| compound | space group | system | theory | result | measured |
|---|---|---|---|---|---|
| ZrN | No. 194 | - | r2SCAN meta-GGA | volume 12.1 Å³/atom | ZrN (Fm-3m): volume = 11.99 Å³/atom (diffraction) |
| Li₂MnGeO₄ | No. 31 | - | r2SCAN+U | formation energy -2.18 eV/atom | - |
| Cs₃RhF₇ | No. 127 | - | r2SCAN meta-GGA | energy above hull 0.0 meV/atom; cohesive energy 3.79 eV/atom; density 4.71 g/cm³ | - |
| LaY₂Au₃ | No. 123 | - | r2SCAN meta-GGA | field gradient Vzz (La) -7.35 ×10²¹ V/m²; field gradient's asymmetry (La) 0.00; quadrupole coupling size (La) 36.6 MHz; highest NQR line (La) 7.84 MHz; field gradient Vzz (Y) 1.85 ×10²¹ V/m²; field gradient's asymmetry (Y) 0.00 | - |
| Ga₄PAsSb₂ | No. 160 | at 6 GPa | MS-PBEl | calculated band gap 0.00 eV | - |
| Zn₄Te₃Se | No. 215 | - | r2SCAN meta-GGA | formation energy -0.62 eV/atom | - |
| FrRb₃I₄ | No. 65 | cell parameters taken from FrK₃I₄ | DFT (PBEsol) | lowest optical phonon at the zone centre (negative if imaginary) 15.63 cm⁻¹; mean electronic relative permittivity 3.048; long-wavelength refractive index (mean over directions) 1.746 | - |
| I4/mmm Ca4Bi2O(001) on F-43m AlAs(110) | - | - | r2SCAN+rVV10 | work of separation 0.44 J/m²; shortest distance across 2.88 Å; interface dipole -0.71 eV | - |